First-principles data

According to r2SCAN+U, NaAgPuCl₅ in C2/c has a formation energy of -1.85 eV per atom.

According to RPBE, orthorhombic perovskite SrHfO₃ in Pnma has a formation energy of -3.15 eV per atom. In the lab, it shows a formation enthalpy of -1784 kJ/mol (298 K, Kubaschewski's thermochemical tables).

According to DFT (PBEsol), Ti₃NiPt₃Bi₄ in Cm has a formation energy of -0.45 eV per atom.

According to r2SCAN meta-GGA, BaMgGaGe₂ in I4̄m2 has a formation energy of -0.47 eV per atom.

According to r2SCAN meta-GGA, RbMg6AlGe3O13(OH)F in P-1 has a formation energy of -2.57 eV per atom.

At the r2SCAN meta-GGA level, Ba₃MgGe₂O₈ in P3̄ shows a formation energy of -2.68 eV per atom.

At the DFT (PBEsol) level, AlPO₂Se₂ in P1 shows a formation energy of -1.40 eV per atom.

According to DFT (PBEsol), Ba₄Bi₃HgO₁₂ in R3̄c has a formation energy of -1.77 eV per atom.

According to RPA@r2SCAN, RhPtAl₂ in Fm3̄m has a formation energy of -1.00 eV per atom.

According to DFT-LDA, Cs₂PdSe₈ in I4₁/acd has a formation energy of -0.49 eV per atom.

At the r2SCAN meta-GGA level, CeRu₃B₂ in P6/mmm shows a formation energy of -0.54 eV per atom.

At the r2SCAN meta-GGA level, Li3BaHoO4 in Pnma shows a formation energy of -2.68 eV per atom.